First-principles data

B2AlP2Sb (I-4m2) by PET-OMAD-S (machine-learned potential) => V/N 16 Å³ per atom
Na2Ti2As2H (I4/mmm) by r2SCAN+rVV10 => V/N 17 Å³ per atom
RbBr3 (P2/m) by r2SCAN+rVV10 => V/N 40 Å³ per atom
K4TiSiS6 (Cm) by r2SCAN => V/N 28 Å³ per atom
CdMoTeO6 (P-421m) by r2SCAN+rVV10 => V/N 14 Å³ per atom [experiment: volume = 14.07 Å³/atom (293 K, diffraction)]
HfZr2Si3O12 (Fddd) by r2SCAN => V/N 11 Å³ per atom
Hg5Al2Br8 (P-1) by r2SCAN+D4 => V/N 33 Å³ per atom
Li2NiIn (F-43m) by PBE => V/N 15 Å³ per atom